compound, space group, system, measured, theory, remark, result
tetragonal TaMo₂B₂, "P4/mbm, tetragonal", -, -, HSE06, -, volume 11.6 Å³ per atom
Sc3AuSi3, C2/m, -, -, r2SCAN, -, formation energy -0.81 eV per atom
trigonal TlV(SO₄)₂, "P3̄, trigonal", -, -, r2SCAN+U, -, "electrons per atom (filled shells, Tl 6s) 2.0; band centre from the valence band top (filled shells, Tl 6s) -3.02 eV; electrons per atom (filled shells, Tl 6p) 0.4; band centre from the valence band top (filled shells, Tl 6p) -4.71 eV; electrons per atom (filled shells, V 3d) 3.1; band centre from the valence band top (filled shells, V 3d) -2.21 eV"
Ni2FeTaO6, R3, at 600 K, -, r2SCAN+U, -, lattice thermal conductivity (a) 4.0 W/(m K); lattice thermal conductivity (b) 4.0 W/(m K); lattice thermal conductivity (c) 4.0 W/(m K)
HgCd2Te3, Cc, -, -, r2SCAN + spin-orbit coupling, "The undoped crystal's own electrons and holes change the coefficient by 10 μV/K or more up to 10¹⁸ per cm³ at 600 K and up to 10¹⁹ at 900 K, and the second set's often at heavier doping and lower temperature too. Those values, of which some even have their sign reversed, hang on the gap, and on giving electrons and holes the same relaxation time. r2SCAN usually makes a gap too narrow. HSE06 gives these bands a gap of 0.72 eV", "undoped conductivity over relaxation time (best conducting, 300 K) 0.00069 ×10¹⁸ per Ω m s; undoped conductivity over relaxation time (best conducting, 600 K) 0.072 ×10¹⁸ per Ω m s; undoped conductivity over relaxation time (best conducting, 900 K) 0.41 ×10¹⁸ per Ω m s; undoped conductivity over relaxation time (second, 300 K) 0.00068 ×10¹⁸ per Ω m s; undoped conductivity over relaxation time (second, 600 K) 0.071 ×10¹⁸ per Ω m s; undoped conductivity over relaxation time (second, 900 K) 0.40 ×10¹⁸ per Ω m s"
orthorhombic Ti₂MnRh₃, "Cmmm, orthorhombic", -, -, r2SCAN, -, elastic constant (C11) 267 GPa; elastic constant (C12) 122 GPa; elastic constant (C13) 184 GPa; elastic constant (C22) 275 GPa; elastic constant (C23) 186 GPa; elastic constant (C33) 247 GPa
tetragonal HfSc₃Ta₄Ga₄, "I4mm, tetragonal", under uniaxial strain of -4.5% in the [100] direction, -, PBEsol, -, lowest optical phonon at the zone centre (negative if imaginary) 28.40 cm⁻¹
orthorhombic Sc₂Hf₅Ti₂N₁₀, "Cmcm, orthorhombic", -, -, r2SCAN, -, formation energy -1.97 eV per atom
Mg2Au2Zn, Immm, -, -, r2SCAN, -, reflectance (450 nm) 72 %; reflectance (550 nm) 64 %; reflectance (633 nm) 65 %; reflectance (650 nm) 66 %
rhombohedral RbLaO₂(101̄4)/tetragonal AlGaAs₂(112) [zincblende (110)] heterostructure, -, -, -, r2SCAN+rVV10 with HSE06 band edges, -, valence offset (film less substrate) -2.51 eV; conduction offset (film less substrate) 0.49 eV
orthorhombic Tl₂Cu₂SnS₄, "Ibam, orthorhombic", -, -, r2SCAN, -, gap slope with pressure -21.9 meV/GPa; calculated gap slope with log volume 0.83 eV; calculated least direct gap slope with log volume -0.40 eV; hydrostatic bulk modulus 37.8 GPa
monoclinic GaAl₃N₄, "Cc, monoclinic", -, "Al0.75Ga0.25N (alloy, wurtzite, P63mc): band gap = 5.25 eV (film, 300 K, deep-UV photoluminescence)", HSEsol, -, calculated widest gap near the Fermi level 4.410 eV; calculated gap between filled and empty levels 4.410 eV
tetragonal Cu₂TaS₄, "P4̄2m, tetragonal", -, -, HSE06, -, sizes of the largest moments within atomic spheres (Cu) 0.17 μB; sizes of the largest moments within atomic spheres (S) 0.13 μB
tetragonal Ba₂Gd₂O₅, "P4mm, tetragonal", -, -, r2SCAN, has imaginary modes; without LO-TO splitting, highest zone-center phonon frequency 640 cm⁻¹
Cr(110)/rock salt-type BaO(001), -, -, -, r2SCAN+rVV10, this method failed a lab check: a work of adhesion's change between two substrates, work of separation 1.00 J/m²; work of adhesion (at most twice the metal's surface energy) 1.00 J/m²; contact angle 133 degrees
Rb2K5Au3O2, I4/mmm, -, -, r2SCAN, -, volume 31.5 Å³ per atom
zinc-blende aluminium arsenide, -, -, bulk modulus = 78.1 GPa, HSEsol, -, bulk modulus 78 GPa
orthorhombic Ba₄SeTe₃, "Pmmm, orthorhombic", -, -, HSE06, doubtful, mean electron effective mass 0.38 electron masses
tetragonal Ta₄MoPd, "P4/mmm, tetragonal", -, -, PBEsol, without LO-TO splitting, highest zone-center phonon frequency 219 cm⁻¹
monoclinic C₁₀H₁₀Cl₄I₂N₂O₂U, "C2/m, monoclinic", -, -, r2SCAN+rVV10, -, "electrons per atom (filled shells, I 5p) 4.8; band centre from the valence band top (filled shells, I 5p) -0.99 eV; electrons per atom (filled shells, Cl 3p) 5.5; band centre from the valence band top (filled shells, Cl 3p) -1.32 eV"
monoclinic Zn₂(SeO₄)(TeO₃), "P2₁, monoclinic", -, -, r2SCAN, -, elastic constant (C11) 121 GPa; elastic constant (C12) 34.6 GPa; elastic constant (C13) 42.9 GPa; elastic constant (C22) 68.9 GPa; elastic constant (C23) 30.0 GPa; elastic constant (C33) 84.5 GPa
RbSb2, C2/m, at 600 K, -, r2SCAN+rVV10, -, lattice thermal conductivity within one 100 nm grain (a) 0.27 W/(m K); lattice thermal conductivity within one 100 nm grain (b) 0.56 W/(m K); lattice thermal conductivity within one 100 nm grain (c) 0.30 W/(m K)
wurtzite MgS, P63mc, -, "MgS (rock-salt, Fm-3m): electronic permittivity = 5.11", r2SCAN, -, strongest Raman line 322 cm-1; strongest Raman line percent of area 50; strongest Raman line efficiency 16 ×10⁻⁹ per cm per sr; total Raman efficiency 32 ×10⁻⁹ per cm per sr; mean electronic permittivity 3.76
amorphous Ba45Zn32Si23 oxide, -, -, -, r2SCAN+rVV10, a learned potential made the glass; this method failed its lab check; its conductivities tend to be low, Allen-Feldman thermal conductivity at 300 K 0.454 W/(m K); thermal diffusivity at 300 K 0.232 mm²/s